Compound & Symmetry & Case & measured & Functional & Remark & Result \\
\hline
Nb3Ge5 & I-42m & - & - & PET-MAD, harmonic, at constant volume, on a structure that the potential relaxed and DFT didn't & - & harmonic heat capacity at 298 K by a learned potential 185.6 J/(mol K) \\
La3Mg2Pd3In & Amm2 & - & - & r²SCAN & - & energy above hull 1 meV/atom; cohesive energy 4.06 eV/atom; states at Fermi level 0.67 per eV per atom; unenhanced Sommerfeld coefficient 14.13 mJ/(mol K²); density 6.87 g/cm³ \\
Sr2LaZn9 & R-3m & - & - & r²SCAN & - & energy above hull 62 meV/atom; cohesive energy 1.97 eV/atom; states at Fermi level 0.47 per eV per atom; unenhanced Sommerfeld coefficient 13.2 mJ/(mol K²); density 6.26 g/cm³ \\
Tl2PbZrS4 & C2/c & - & - & r2SCAN+rVV10 & - & isochoric heat capacity (50 K) 87.2 J/(mol K); isochoric heat capacity (100 K) 140.0 J/(mol K); isochoric heat capacity (200 K) 179.2 J/(mol K); isochoric heat capacity (298 K) 189.6 J/(mol K); isochoric heat capacity (600 K) 196.8 J/(mol K); isochoric heat capacity (1000 K) 198.4 J/(mol K) \\
Ba2AgBi & Fm-3m & element: Ag & - & r2SCAN+rVV10, harmonic & - & ratio of the lowest phonon gap's upper edge to its lower (1 if there is no gap) by r2SCAN 1; zero-point energy by r2SCAN 11.8 meV per atom; vibrational entropy at 298 K by r2SCAN 225.2 J/(mol K); mean frequency of Ag's vibrations by r2SCAN 48 cm⁻¹; mean force constant of Ag by r2SCAN 15 N/m; root-mean-square displacement of Ag along one axis at 0 K by r2SCAN 0.0586 Å \\
HfZr4O & C2/c & - & - & r²SCAN & - & energy above hull 24 meV/atom; cohesive energy 6.33 eV/atom; states at Fermi level 0.49 per eV per atom; unenhanced Sommerfeld coefficient 6.90 mJ/(mol K²); density 7.85 g/cm³; formation energy with spin-orbit coupling -0.999 eV/atom \\
pure Au7In3 & - & - & - & r²SCAN & - & volume change on forming from the elements -4.80 %; heat of formation -164 kJ/mol; energy above competing phases -3.4 kJ/mol \\
CsDyCdTe3 & Cmcm & - & - & r2SCAN+rVV10 & - & vibrational entropy (50 K) 64.8 J/(mol K); vibrational entropy (100 K) 142.2 J/(mol K); vibrational entropy (200 K) 237.6 J/(mol K); vibrational entropy (298 K) 295.8 J/(mol K); vibrational entropy (600 K) 399.6 J/(mol K); vibrational entropy (1000 K) 475.8 J/(mol K) \\
NaLi4Ag3F12 & Im-3 & - & - & r²SCAN & - & energy above hull 11 meV/atom; cohesive energy 3.55 eV/atom; states at Fermi level 0.76 per eV per atom; unenhanced Sommerfeld coefficient 36.0 mJ/(mol K²); density 4.63 g/cm³ \\
Pd7In & I4/mmm & - & - & r²SCAN & - & energy above hull 9 meV/atom; cohesive energy 4.14 eV/atom; states at Fermi level 1.21 per eV per atom; unenhanced Sommerfeld coefficient 22.88 mJ/(mol K²); density 11.57 g/cm³ \\
Zr2RuPdSb2 & I-42d & - & - & r²SCAN & - & isochoric heat capacity (50 K) 39.0 J/(mol K); isochoric heat capacity (100 K) 96.6 J/(mol K); isochoric heat capacity (200 K) 133.2 J/(mol K); isochoric heat capacity (298 K) 141.6 J/(mol K); isochoric heat capacity (600 K) 147.6 J/(mol K); isochoric heat capacity (1000 K) 148.8 J/(mol K) \\
NbPdAl & I4mm & - & - & PBEsol+DMFT & - & electronic heat capacity coefficient γ 2.565 mJ/(mol K²) \\
Hf4AlN2 & Cmcm & - & - & r²SCAN & - & energy above hull 71 meV/atom; cohesive energy 6.74 eV/atom; states at Fermi level 0.35 per eV per atom; unenhanced Sommerfeld coefficient 5.81 mJ/(mol K²); density 12.07 g/cm³; formation energy with spin-orbit coupling -1.229 eV/atom \\
LaCoBN & P4/nmm & - & - & PBEsol+DMFT & - & electronic heat capacity coefficient γ 2.256 mJ/(mol K²) \\
Ti2NiP2 & P6_3/mmc & - & - & r²SCAN & - & energy above hull 52 meV/atom; cohesive energy 5.31 eV/atom; states at Fermi level 0.31 per eV per atom; unenhanced Sommerfeld coefficient 3.60 mJ/(mol K²); density 5.17 g/cm³ \\
Th2PON & P3m1 & - & - & r²SCAN & - & vibrational entropy (50 K) 11.5 J/(mol K); vibrational entropy (100 K) 39.0 J/(mol K); vibrational entropy (200 K) 91.0 J/(mol K); vibrational entropy (298 K) 131.5 J/(mol K); vibrational entropy (600 K) 211.5 J/(mol K); vibrational entropy (1000 K) 273.5 J/(mol K) \\
Li8HgGa2 & R-3m & - & - & r²SCAN & - & energy above hull 10 meV/atom; cohesive energy 1.98 eV/atom; states at Fermi level 0.35 per eV per atom; unenhanced Sommerfeld coefficient 9.0 mJ/(mol K²); density 3.68 g/cm³; formation energy with spin-orbit coupling -0.287 eV/atom \\
chromium trichloride (CrCl3) & C2/m & - & heat capacity = 91.8 J/(mol K) (298.15 K, evaluated compilation) & r2SCAN+U+rVV10 & - & isochoric heat capacity (50 K) 19.6 J/(mol K); isochoric heat capacity (100 K) 49.6 J/(mol K); isochoric heat capacity (200 K) 80.0 J/(mol K); isochoric heat capacity (298 K) 89.6 J/(mol K); isochoric heat capacity (600 K) 97.2 J/(mol K); isochoric heat capacity (1000 K) 98.8 J/(mol K) \\
HfCoPt6 & P4/mmm & - & - & r²SCAN & - & energy above hull 9 meV/atom; cohesive energy 6.28 eV/atom; states at Fermi level 0.74 per eV per atom; unenhanced Sommerfeld coefficient 14.00 mJ/(mol K²); density 19.04 g/cm³; formation energy with spin-orbit coupling -0.611 eV/atom \\
Cs3Cu2HgCl9 & P-3m1 & - & - & r2SCAN+U+rVV10 & - & energy above hull 53 meV/atom; states at Fermi level 0.25 per eV per atom; unenhanced Sommerfeld coefficient 8.8 mJ/(mol K²); density 4.59 g/cm³; formation energy with spin-orbit coupling -1.384 eV/atom \\
YAuGa6 & P4/mmm & element: Y & - & r2SCAN, harmonic, at constant volume & - & harmonic heat capacity at 298 K by r2SCAN 192.0 J/(mol K) \\
CuIn3P2Se2 & P-4m2 & - & - & GGA-PBEsol & - & lowest optical phonon at the zone centre (negative if imaginary) 44.90 cm⁻¹; mean linear thermal expansion coefficient at 300 K 6.015 10⁻⁶/K; mean Grüneisen parameter at 300 K 0.741; heat capacity at constant pressure at 300 K 186.80 J/(mol K); entropy at 298.15 K 287.76 J/(mol K) \\
Nb2NiIr5 & Amm2 & - & - & r²SCAN & - & energy above hull 25 meV/atom; cohesive energy 7.24 eV/atom; states at Fermi level 0.51 per eV per atom; unenhanced Sommerfeld coefficient 9.68 mJ/(mol K²); density 17.3 g/cm³; formation energy with spin-orbit coupling -0.594 eV/atom \\
BaPdPt2Si2 & P-3m1 & - & - & r²SCAN & - & energy above hull 71 meV/atom; cohesive energy 5.34 eV/atom; states at Fermi level 0.46 per eV per atom; unenhanced Sommerfeld coefficient 6.48 mJ/(mol K²); density 9.70 g/cm³; formation energy with spin-orbit coupling -0.851 eV/atom \\
Y3Sc3In2 & Pmmm & - & - & r²SCAN & - & energy above hull 45 meV/atom; cohesive energy 3.99 eV/atom; states at Fermi level 0.78 per eV per atom; unenhanced Sommerfeld coefficient 14.80 mJ/(mol K²); density 5.02 g/cm³ \\
TiIr2RhAl4 & R-3m & - & - & PBEsol+DMFT & not the ground state & electronic heat capacity coefficient γ 21.888 mJ/(mol K²) \\
Sc3P & Cmcm & - & - & r²SCAN & - & energy above hull 0.0 meV/atom; cohesive energy 4.76 eV/atom; states at Fermi level 0.74 per eV per atom; unenhanced Sommerfeld coefficient 7.00 mJ/(mol K²); density 3.35 g/cm³ \\
Sc2RhZn & P4/mmm & - & - & r²SCAN & - & energy above hull 12 meV/atom; cohesive energy 4.47 eV/atom; states at Fermi level 0.52 per eV per atom; unenhanced Sommerfeld coefficient 4.92 mJ/(mol K²); density 6.12 g/cm³ \\
Ba24HgHf5O36 & P-1 & - & - & r2SCAN, harmonic, at constant volume & - & harmonic heat capacity at 298 K by r2SCAN 1452 J/(mol K) \\
YMg2ZrAu4 & P4/mmm & - & - & r²SCAN & - & energy above hull 0.0 meV/atom; cohesive energy 4.10 eV/atom; states at Fermi level 0.51 per eV per atom; unenhanced Sommerfeld coefficient 9.68 mJ/(mol K²); density 10.76 g/cm³; formation energy with spin-orbit coupling -0.755 eV/atom \\
Cu3Au3Al2 & Pmmm & - & - & r²SCAN & - & energy above hull 38 meV/atom; cohesive energy 3.86 eV/atom; states at Fermi level 0.27 per eV per atom; unenhanced Sommerfeld coefficient 5.04 mJ/(mol K²); density 11.98 g/cm³; formation energy with spin-orbit coupling -0.232 eV/atom \\
TlSe2Cl6 & C2/c & - & - & r2SCAN+rVV10 & - & energy above hull 126 meV/atom; cohesive energy 2.27 eV/atom; states at Fermi level 0.24 per eV per atom; unenhanced Sommerfeld coefficient 5.04 mJ/(mol K²); density 3.56 g/cm³; formation energy with spin-orbit coupling -0.517 eV/atom \\